First-principles data

DFT-PBEsol run on hexagonal NbMo2Co3 (P-6m2, hexagonal) finished: volume = 13 Å³/atom
r2SCAN with HSE06 band edges run on MoN on top of ZnS(110) (remark: this method failed a lab check: a barrier's change between two contacts on one III–V crystal; this method failed a lab check: a barrier's change between two nitrides or other such compounds on Si or Ge) finished: electron barrier = 1.36 eV, hole barrier = 2.00 eV
DFT-r2SCAN run on Ca3Cu2Si3 (Cmcm) finished: mean Bader basin volume (Ca) = 14.2 Å³, mean Bader basin volume (Cu) = 20.1 Å³, mean Bader basin volume (Si) = 28.0 Å³
DFT-r2SCAN run on tetragonal Mg2AlSn (I4/mmm, tetragonal) finished: mean Bader basin volume (Mg) = 7.2 Å³, mean Bader basin volume (Al) = 29.7 Å³, mean Bader basin volume (Sn) = 39.5 Å³
perturbation theory (r2SCAN) run on monoclinic CsSbS2 (P21/c, monoclinic) finished: electronic permittivity, as AMSET was given it = 5.2
r2SCAN with HSE06 band edges run on orthorhombic Ca2AgBiS4 (Fmm2, orthorhombic), lithium substitutional on calcium, at the chemical potential limit most favorable to the defect (remark: further charges may be stable) finished: formation energy with Fermi level in mid gap = -0.15 eV
DFT-r2SCAN run on monoclinic ScB12H12 (C2/c, monoclinic) finished: net moment = 0.0 μB/atom
DFT-r2SCAN run on triclinic InBiTa2O8 (P-1, triclinic) finished: lowest optical phonon at the zone centre (negative if imaginary) = 50.83 cm⁻¹
DFT-r2SCAN run on orthorhombic TlSrRhF6 (Imma, orthorhombic) finished: distance to the next valence band = 0.06 eV
DFT-r2SCAN run on Ag5MgSbO6 (P-31c) finished: mean on site force constant (Ag) = 117 N/m, mean on site force constant (Mg) = 134 N/m, mean on site force constant (Sb) = 489 N/m, mean on site force constant (O) = 187 N/m
DFT-r2SCAN run on orthorhombic CaCuScSe3 (Cmcm, orthorhombic) finished: field gradient Vzz (Ca) = -1.18 ×10²¹ V/m², field gradient's asymmetry (Ca) = 0.87, quadrupole coupling size (Ca) = 1.17 MHz, highest NQR line (Ca) = 0.230 MHz, field gradient Vzz (Cu) = 0.98 ×10²¹ V/m², field gradient's asymmetry (Cu) = 0.13
DFT-r2SCAN run on monoclinic Ca3V2O8 (C2/m, monoclinic) finished: density = 3.46 g/cm³, energy above competing phases = 0 meV/atom, cohesive energy = 6.02 eV/atom; vs expt.: Ca3V2O8 (II, trigonal, R3c): density = 3.177 g/cm³ (X-ray)
DFT-PBEsol run on (0001) rhombohedral IrPd3As8 surface (R-3, rhombohedral), 6.9-Å-thick slab (remark: doubtful: the cells may differ in a second way, such as a distortion that only some of them made, so their differences needn't come from the stated change) finished: work function = 4.8 eV
RS-DDH run on wurtzite GaP (P63mc), at 1 GPa finished: calculated band gap = 2.1 eV; vs expt.: GaP (wurtzite, P63mc): band gap = 2.13 eV (nanostructure, 4 K)
r2SCAN + spin-orbit coupling run on cubic Ga4As3N (P-43m, cubic) (remark: The undoped crystal's own electrons and holes change the coefficient by 10 μV/K or more up to 10²¹ per cm³ at 300 K, up to 10²¹ at 600 K and up to 10²¹ at 900 K, and the second set's often at heavier doping and lower temperature too. Those values hang on the overlap, and on giving electrons and holes the same relaxation time. r2SCAN can close a real gap. HSE06 gives these bands no gap) finished: undoped Seebeck coefficient with scattering by density of states (300 K) = -51 μV/K, undoped Seebeck coefficient with scattering by density of states (600 K) = -85 μV/K, undoped Seebeck coefficient with scattering by density of states (900 K) = -81 μV/K
DFT-r2SCAN run on Pd6ZnSb2 (P-62m) finished: colour CIELAB (L*) = 80, colour CIELAB (a*) = -2, colour CIELAB (b*) = 4, colour CIELAB (C*) = 5
DFT-r2SCAN run on tetragonal WSbBi (I4/mmm, tetragonal) (remark: doubtful: it includes the strain energy of another functional's geometry) finished: energy of formation = 0.2 eV/atom
DFT-r2SCAN run on Hf2ON2 (Cc) finished: distance to the next valence band = 0.32 eV
DFT-r2SCAN run on orthorhombic Sc2CoNiAl4 (Amm2, orthorhombic) finished: mean Bader charge (Sc) = 1.53 e, mean Bader charge (Co) = -3.54 e, mean Bader charge (Ni) = -3.26 e, mean Bader charge (Al) = 0.94 e
DFT-HSE06 run on V3O4F2 (P-1) finished: calculated least direct gap = 1.82 eV
DFT-r2SCAN run on trigonal Ca7MgTa32O88 (P312, trigonal) finished: energy of formation = -3.2 eV/atom
DFT-PBEsol run on monoclinic ZrTaAlC (Cm, monoclinic) finished: density of states within about 0.4 eV of the Fermi level = 0.350 states/eV per atom, shear modulus (Hill average) = 113.5 GPa, Young's modulus (Hill average) = 277.0 GPa, highest zone-centre vibration of the computed cell = 663.4 cm⁻¹, energy of mixing from Zr2AlC and Ta2AlC in the R3m structure = -2.871 meV/atom, Poisson's ratio (Hill average) = 0.220
r2SCAN+U run on monoclinic BaCo3O6 (C2/m, monoclinic) finished: nearest neighbours (Co–O) = 1.87 Å, nearest neighbours (Ba–O) = 2.64 Å
DFT-HSE06 run on rock-salt ErBi (remark: 4f levels left out) finished: calculated band gap = 0.0 eV
DFT-r2SCAN run on SrAgSn (Pnma) finished: colour CIELAB (L*) = 76, colour CIELAB (a*) = -7, colour CIELAB (b*) = -1, colour CIELAB (C*) = 7
DFT-r2SCAN run on monoclinic Ca3CuRhO6 (C2/c, monoclinic), Ca 2p level, reference: calcium, in space group 225 finished: initial state part of the shift = -3.37 eV, screening part of the shift = 2.06 eV
r2SCAN+rVV10 run on tetragonal La9CSb5O4 (P4/n, tetragonal), 121Sb Mössbauer parameters finished: mean isomer shift against InSb = 1.19 mm/s
r2SCAN+rVV10 run on NbV2Se4S2 (P3m1) finished: density = 5.08 g/cm³
DFT-PBEsol run on tetragonal Al2PAs (P-4m2, tetragonal), external pressure of 2 GPa finished: lowest optical phonon at the zone centre (negative if imaginary) = 107.8 cm⁻¹, mean lattice thermal conductivity at 300 K = 50.45 W/(m K), lattice thermal conductivity across the c axis at 300 K = 52.75 W/(m K), lattice thermal conductivity along the c axis at 300 K = 45.84 W/(m K), mean lattice thermal conductivity at 300 K with a single isotope of each element = 50.45 W/(m K)
DFT-r2SCAN run on K3NbO3S (P21/m) finished: field gradient Vzz (Nb) = 4.60 ×10²¹ V/m², field gradient's asymmetry (Nb) = 0.39, quadrupole coupling size (Nb) = 35.6 MHz, highest NQR line (Nb) = 5.86 MHz, field gradient Vzz (S) = 1.43 ×10²¹ V/m², field gradient's asymmetry (S) = 0.75
r2SCAN, corrected for spin-orbit coupling run on monoclinic FeTe2O5Br (P21/c, monoclinic) finished: energy of formation = -1.1 eV/atom
r2SCAN+U run on triclinic Ca2TiWO6 (P-1, triclinic) finished: energy above hull = 70 meV/atom, density = 5.79 g/cm³